Computed values

With MS0, we obtain for monoclinic titanium(IV) selenide (P2_1/c, No. 14) a theoretical band gap of 0.34 eV. Measurements on TiSe2 (1T, normal (undistorted) phase, P-3m1) find a band gap of 0.08 eV (single crystal, ARPES).
Calculations on monoclinic I1 Ni1 Sr2 (P2_1/m, No. 11) (with the lattice vectors of Sr2PtI) with HSE06 yield a theoretical band gap of 0.00 eV.
Calculations on fergusonite yttrium orthotantalate(110) (C2/c, No. 15) (slab thickness = 4.7 Å) with r²SCAN+rVV10 yield a theoretical band gap of 4.95 eV. Experimentally, bulk YTaO4 (C2/c) has a band gap of 5.0 eV (transmittance).
Calculations on monoclinic Cu3 F2 O6 Te2 (C2/m, No. 12) with HSE06 yield a theoretical band gap of 3.15 eV.
Calculations on hexagonal Cd1 K1 Sb1 (P6_3/mmc, No. 194) with HSE06 yield a theoretical band gap of 0.73 eV.
With r2SCAN, we obtain for PuNi3-type PrNi3 (remark: 4f levels left out) a theoretical band gap of 0.00 eV.
With r2SCAN, we obtain for monoclinic F1 Lu1 O10 Rb2 Si4 (P2_1/m, No. 11) a theoretical band gap of 5.44 eV.
Calculations on CsRbSn2O3 (R-3m) (-1.6% biaxial strain in the (10-10) plane) with LDA yield a theoretical band gap of 0.70 eV.